{"compound": "Co7CuAg2", "space_group": "Amm2", "method": "PBEsol+DMFT", "electronic heat capacity coefficient γ [mJ/(mol K²)]": 199.3}
{"compound": "Ag1 Al1 Cu2 Ni12", "space_group": "P1̄, No. 2", "system": "+1.5% (010) biaxial strain", "method": "PBEsol+DMFT", "electronic heat capacity coefficient γ [mJ/(mol K²)]": 173.8}
{"compound": "Co2NiAg", "space_group": "I4/mmm", "method": "PBEsol+DMFT", "electronic heat capacity coefficient γ [mJ/(mol K²)]": 112.80}
{"compound": "gold (Au)", "method": "DFT-r2SCAN", "mean linear thermal expansion coefficient at 300 K [10⁻⁶/K]": 17.95, "mean Grüneisen parameter at 300 K": 3.568, "heat capacity at constant pressure at 300 K [J/(mol K)]": 26.18, "entropy at 298.15 K [J/(mol K)]": 50.46, "measured": "linear thermal expansion coefficient = 14.2 10⁻⁶/K (298 K, CRC Handbook value), Grüneisen parameter = 3.03 (fcc), heat capacity = 25.8 J/(mol K) (298 K, commercial high purity), standard entropy = 47.4 J/(mol K) (fcc, 298.15 K)"}